{"formula": "MoTiSiC₃", "sg": "P3m1, No. 156", "case": "neutral C_Mo defect (site 1 of 2), pure-element reservoirs, 48-atom supercell", "xc": "r2SCAN-L", "remark": "doubtful: it includes the strain energy of another functional's geometry", "formation energy [eV]": 1.2}
{"formula": "InLuFr₂I₆", "sg": "Fm-3m, No. 225", "xc": "r2SCAN+D3(BJ)-ATM", "remark": "without LO-TO splitting", "highest optical phonon frequency at Γ [cm-1]": 131}
{"formula": "TlEuS2", "sg": "R-3m", "xc": "r2SCAN+rVV10", "spectral extent of optical hyperbolicity [eV]": 0.00, "⟨ε2^inter⟩ (800–2500 nm)": 11}
{"formula": "RhCoCaSi₂", "sg": "I-4m2, No. 119", "xc": "DFT (r2SCAN)", "Bader volume averaged over Ca sites [Å³]": 12.5, "Bader volume averaged over Co sites [Å³]": 14.3, "Bader volume averaged over Rh sites [Å³]": 20.4, "Bader volume averaged over Si sites [Å³]": 15.7}
{"formula": "Fr2KCrF6", "sg": "Fm-3m", "xc": "r2SCAN+U", "volume [Å3/atom]": 19}
{"formula": "cubic LaPt₂(111) grown on hexagonal Zr₂InN(0001)", "xc": "r2SCAN+rVV10", "interfacial work of separation [J m-2]": 3.35, "shortest nearest-neighbour distance across the interface [angstrom]": 2.79, "contact potential [eV]": -2.19}
{"formula": "Er₄Na₅Si₄O₁₆F", "sg": "I-4, No. 82", "xc": "DFT (r2SCAN)", "u_rms,∥c(Na, 298 K) [angstrom]": 0.154, "rms thermal displacement of Na atoms normal to the c axis at 298 K [angstrom]": 0.103, "u_rms,∥c(Er, 298 K) [angstrom]": 0.067, "rms thermal displacement of Er atoms normal to the c axis at 298 K [angstrom]": 0.063, "u_rms,∥c(Si, 298 K) [angstrom]": 0.060, "rms thermal displacement of Si atoms normal to the c axis at 298 K [angstrom]": 0.066}
{"formula": "SnCdSbAs", "sg": "I2₁2₁2₁, No. 24", "xc": "r2SCAN+rVV10", "Cd RMS displacement per axis at 0 K [angstrom]": 0.048, "Sn RMS displacement per axis at 0 K [angstrom]": 0.041, "Sb RMS displacement per axis at 0 K [angstrom]": 0.041, "As RMS displacement per axis at 0 K [angstrom]": 0.045}
{"formula": "Al₄Ru₅Nb", "sg": "P4/mmm, No. 123", "xc": "DFT (LDA)", "remark": "doubtful: it includes the strain energy of another functional's geometry", "heat of formation [eV atom⁻¹]": -0.6}
{"formula": "Sc₅P₄O", "sg": "I4, No. 79", "case": "La_Sc defect (13-fold site), sublattice concentration 1/15", "xc": "vdW-DF", "electronic DOS in a window of about ±0.4 eV centered on the Fermi energy [states/eV per atom]": 0.246}
{"formula": "SnZn₃SeTe₃", "sg": "P4/mmm, No. 123", "xc": "DFT (PBEsol)", "volume [Å3/atom]": 24}
{"formula": "Pd₆YO₈", "sg": "Fm-3m, No. 225", "xc": "DFT (r2SCAN)", "DOS at EF [per eV per atom]": 0.63}
{"formula": "AgSbSe₂ (silver antimony selenide)", "sg": "Pnma, No. 62", "case": "same cell size and shape as AgSbS₂", "xc": "DFT (PBEsol)", "lowest zone-centre optic mode frequency (negative when imaginary) [cm-1]": -26.85}
{"formula": "NaHI2O6", "sg": "C2/c", "xc": "DFT (r2SCAN)", "heat of formation [eV atom⁻¹]": -0.6}
{"formula": "Cs₃B₆H₁₂Se₄Br(10-10) surface", "sg": "P6₃mc, No. 186", "case": "2 H termination above Se, B, a half layer of H, B₂H₂ and Se", "xc": "DFT (r2SCAN)", "filled surface-state position with respect to the VB maximum [eV]": 0.64, "mean tensile surface stress (τ11 + τ22)/2 [N/m]": 0.2}
{"formula": "KAgUS3", "sg": "P21/m", "xc": "r2SCAN+rVV10", "μ0M [T]": 0.15}
{"formula": "1L-PtSeS/1L-WSTe", "xc": "r2SCAN+rVV10", "remark": "unreliable, as it has next to no gap", "Eb [meV Å⁻²]": 16.9, "interface spacing [angstrom]": 3.61}
{"formula": "Al₅Ir₂Ta", "sg": "I4/mmm, No. 139", "xc": "TPSS", "electronic DOS in a window of about ±0.2 eV centered on the Fermi energy [states/eV per atom]": 0.150}
{"formula": "Pb₂O₃ (lead sesquioxide)", "sg": "P2₁/c, No. 14", "case": "pressure: 4 GPa", "lab value": "Pb2O3 (P21/c) at ambient pressure: static permittivity 15 (powder, 300 K, dielectric measurement)", "xc": "DFT (r2SCAN)", "static k value": 28}
{"formula": "MoO₂F", "sg": "Cm, No. 8", "xc": "r2SCAN+U", "4d orbital population per Mo atom (occupied states)": 3.5, "molybdenum 4d band centre (filled states only, Fermi level at zero) [eV]": -5.42, "2p orbital population per O atom (occupied states)": 4.7, "oxygen 2p band centre (filled states only, Fermi level at zero) [eV]": -4.75, "2p orbital population per F atom (occupied states)": 5.6, "fluorine 2p band centre (filled states only, Fermi level at zero) [eV]": -5.70}
{"formula": "AlInBeSe₄", "sg": "I-4, No. 82", "xc": "DFT (PBEsol)", "heat of formation [eV atom⁻¹]": -0.7}
{"formula": "Ga_Ge or Ga_Si substitutional defect at the Ti₅Si₃(0001)/Si₀.₅Ge₀.₅(111) interface", "case": "sheet concentration of 1.88×10¹⁴ atoms/cm²", "xc": "hybrid DFT (HSE06)", "remark": "another sort of site lies lower; an idealized interface; the same calculation in r2SCAN failed its lab check", "barrier height for electrons (ΦB,n) [eV]": 0.70, "valence-band Schottky barrier [eV]": 0.22}
{"formula": "RhCo₃Sb₄", "sg": "P2/m, No. 10", "xc": "DFT (r2SCAN)", "Bader volume averaged over Co sites [Å³]": 12.7, "Bader volume averaged over Rh sites [Å³]": 17.6, "Bader volume averaged over Sb sites [Å³]": 20.9}
{"formula": "Li₂KAs", "sg": "Pmmn, No. 59", "xc": "DFT (r2SCAN)", "shear modulus [GPa]": 14.2, "elastic modulus (E) [GPa]": 35.0, "Poisson ratio (ν)": 0.23, "mass per unit volume [g/cm3]": 2.28, "inverse volume compressibility [GPa]": 21.1, "universal anisotropy index A^U": 2.6}
{"formula": "CsCaSbBr6", "sg": "P312", "xc": "DFT (PBEsol)", "Hill shear modulus [GPa]": 3.72, "Young's modulus (Voigt–Reuss–Hill average) [GPa]": 10.03, "elastic constant C11 [GPa]": 20.38, "elastic constant C12 [GPa]": 12.27, "elastic constant C13 [GPa]": 8.27}
{"formula": "MgBeTe2", "sg": "Pmn21", "case": "at 600 K", "xc": "r2SCAN+rVV10", "κph [W/(m·K)]": 5.8, "kL (no isotope scattering) [W/(m·K)]": 6.0, "lattice thermal conductivity including grain-boundary scattering (100 nm grains) [W/(m·K)]": 3.6, "phonon thermal diffusivity [mm²/s]": 4.0, "isochoric heat capacity per unit volume [MJ/(m³ K)]": 1.46, "mode-heat-capacity-weighted average anharmonic linewidth as a percentage of frequency": 1.9}
{"formula": "ordered In₁.₅Al₀.₅P", "sg": "Ibam, No. 72", "xc": "DFT (PBEsol)", "lowest zone-centre optic mode frequency (negative when imaginary) [cm-1]": 19.75}
{"formula": "Al5As2Sb3", "sg": "Imm2", "xc": "DFT (LDA)", "volume [Å3/atom]": 26}
{"formula": "1L-HfS₃/1L-MoSi₂N₄", "xc": "r2SCAN+rVV10 with HSE06 band edges", "remark": "this method failed a lab check: barrier for holes", "valence band offset of MoSi₂N₄ with respect to HfS₃ [eV]": 0.587}
{"formula": "HfZr2TiO8", "sg": "C222", "case": "+1.5% biaxial strain in the (010) plane", "xc": "evGW@r2SCAN", "computed minimum direct energy gap [eV]": 5.679}
{"formula": "Cu₂RhTi", "sg": "I4/mmm, No. 139", "case": "-3% [100] uniaxial strain", "xc": "DFT (r2SCAN)", "electronic DOS in a window of about ±0.2 eV centered on the Fermi energy [states/eV per atom]": 0.402, "mean magnitude of the group velocity on the Fermi surface [10⁵ m/s]": 3.889, "strain energy [meV/atom]": 4.049, "applied uniaxial stress (σ > 0 for tension) [GPa]": -3.206}
{"formula": "InPdTe₄", "sg": "C2/m, No. 12", "xc": "r2SCAN+rVV10", "computed band gap including spin-orbit coupling [eV]": 0.00}